Calculated properties

With BEEF-vdW, we obtain for NbIr (space group P4/mmm) a V/N of 16.1 Å^3/atom. Experimentally, NbIr (P4/mmm) has a volume of 15.67 Å³/atom (diffraction).

With PET-OMat-S+D3(BJ) (machine-learned potential), we obtain for CdZn5S6 (space group R3) a V/N of 20.3 Å^3/atom.

With PBEsol, we obtain for Ag3AuTeSe (space group R3) (+0.8% biaxial strain in the (0001) plane) a V/N of 23.1 Å^3/atom.

Calculations on AgCu3Al6 (space group P3m1) with PBEsol yield a V/N of 15.2 Å^3/atom.